Computed values

According to PBEsol, sphalerite zinc monoselenide has a volume per atom of 22.3 Å³ per atom. Measurements on ZnSe (F-43m) find a volume of 22.55 Å³/atom (diffraction).

According to r2SCAN+rVV10, LaNI (C2/m, monoclinic) has a ρ of 5.83 g/cm³, a formation energy with respect to competing phases of -15 meV per atom and a cohesion energy of 5.07 eV/atom.

According to LDA, CaLaAlO4 (I4mm, tetragonal) has a hole effective mass m_h* harmonically averaged over directions of 1.354 m_e.

According to r2SCAN+rVV10, La2YWN5 (Fmmm) has an E_form of -1.51 eV/atom.

At the r2SCAN+rVV10 level, K2SrAu3Sb3 (P6_3/mcm, hexagonal) shows a volume per atom of 29.6 Å³ per atom.

According to PBEsol, cubic cobalt diselenide (+2% uniaxial strain along [111]) has a density of states N(E) averaged over approximately E_F ± 0.4 eV of 0.725 states/eV per atom, an energy relative to the unstrained structure of 3.328 meV per atom and a σ (uniaxial, tension positive) of 3.402 GPa.

At the r2SCAN level, a Ho3Ir(010) slab (Pnma, orthorhombic) shows a surface energy of 1.06 J m-2.

At the Stillinger-Weber (force field) level, zinc-blende CdTe (F-43m) (-3% uniaxial strain along [111]) shows an energy relative to the unstrained structure of 4.287 meV per atom and a σ (uniaxial, tension positive) of -1.312 GPa.

According to r2SCAN, Pa4C3 (R-3m, rhombohedral) has a volume per atom of 17.6 Å³ per atom.

According to r2SCANh, KTaO3 (Pm-3m) has an E_form of -2.93 eV/atom. In experiments on it, the formation enthalpy is -1408 kJ/mol, or -2.919 eV/atom (perovskite, powder, calorimetry).

At the PBE+D3(BJ) level, ZrSSe (P-3m1, trigonal) (on the lattice of SnSSe) shows a calculated bandgap of 0.31 eV. In the lab, ZrSSe (P-3m1) shows a band gap of 1.46 eV (single crystal, n-type, approximate).

At the r2SCAN+rVV10 level, Rb3Au4 (R-3m, rhombohedral) shows a magnetic moment of 0.00 μB/atom.

According to r2SCAN, distorted 1T-niobium(IV) telluride has a volume per atom of 27.6 Å³ per atom. In the lab, it shows a volume of 26.20 Å³/atom (diffraction).

At the r2SCAN level, CaBe2Ge2-type ThCo2P2 (remark: the magnetic order is undecided) shows a largest local moment of 0.91 Bohr magnetons, a magnetization of 0.00 T, a magnitude of the spin polarisation of the Fermi-level density of states of 0.0 % and an energy by which FM order is favored over the best competing order of -1 meV per magnetic atom.

According to r2SCAN+D4, NbBr5 (niobium(V) bromide) (C2/m, monoclinic) has a volume per atom of 32.2 Å³ per atom. Experimentally, NbBr5 (P-1) has a volume of 30.28 Å³/atom (215 K, diffraction).

At the r2SCAN+U level, Mn2O3 (manganic oxide) (Iba2, orthorhombic) shows a volume per atom of 10.6 Å³ per atom. Experiment gives Mn2O3 (Ia-3) a volume of 10.43 Å³/atom (diffraction).